[the Hubbard-I limit (on PBEsol, with multiplets scaled as the lanthanides' are)] UFe2SiC (Cmcm): Hubbard-I f-ion valence = 4, Hubbard-I charge-transfer energy Δ_CT (filled bands → f shell) = 0.9 eV
[r2SCAN meta-GGA] rhombohedral B₂GeNb₂ (R3̄m): magnetic moment per atom = 0.00 μ_B/atom
[r2SCAN meta-GGA] Mn4Co7Si6 (Im-3m): calculated density = 6.67 g/cc, energy above the convex hull of competing phases = 123 meV per atom, cohesive energy of the solid = 4.70 eV per atom, total DOS at the Fermi energy = 0.65 per eV per atom
[r2SCAN meta-GGA] monoclinic Cd₃O₈V₂ (C2/m): calculated density = 5.67 g/cc, energy above the convex hull of competing phases = 44 meV per atom, cohesive energy of the solid = 4.70 eV per atom
[strained cells' stresses (r2SCAN+rVV10)] defect chalcopyrite In₂Te₄Zn, temperature: 300, bands: hse06, carriers: electrons, doping: 19: longitudinal elastic constant c_l (input to AMSET) = 55 GPa
[DFT (PBE)] orthorhombic Ca₂O₆SnTi (Pmm2), at 16 GPa (remark: doubtful): effective mass of electrons = 1.59 m_0
[r2SCAN meta-GGA] tetragonal CNTh₂ (I4₁/amd), (100) face: work function Φ = 1.90 eV
[r2SCAN meta-GGA] Li3(CN2)(N3) (Cmme): calculated band gap E_g = 4.46 eV
[SevenNet-l3i5 (machine-learned potential)] HgPbF6 (P4/mmm) (remark: doubtful: it includes the strain energy of another functional's geometry): ΔH_f = -1.69 eV per atom
[r2SCAN meta-GGA] wurtzite CdTe (P63mc): energy relative to zinc blende = 3.09 meV per atom
[DFT (PBEsol)] trigonal Al₂AsInP₂ (P3m1): polycrystalline transverse sound velocity = 3.187 km/s, Θ_D (elastic) = 372.9 K
[Pollmann-Büttner model on r2SCAN+rVV10, with the ions' screening] orthorhombic CsNaTe (Pnma): binding energy of the direct exciton including lattice screening = 0.0830 eV, direct exciton radius including ionic screening = 13.0 Å
[r2SCAN meta-GGA] Mn3Al5 (I4/mmm): calculated density = 4.42 g/cc, cohesive energy of the solid = 3.74 eV per atom, total DOS at the Fermi energy = 0.285 per eV per atom
[r2SCAN+rVV10] CoSCl (Pmmn): ΔH_f = -0.71 eV per atom
[DFT (PBEsol)] TlInS2 (I4/mcm): calculated band gap E_g = 0.65 eV; vs observed: TlInS2 (monoclinic layered, C2/c): band gap = 2.23 eV (300 K, optical measurements)
[r2SCAN meta-GGA] rhombohedral C₂Nb₃O₂ (R3̄m): magnetic moment per atom = 0.00 μ_B/atom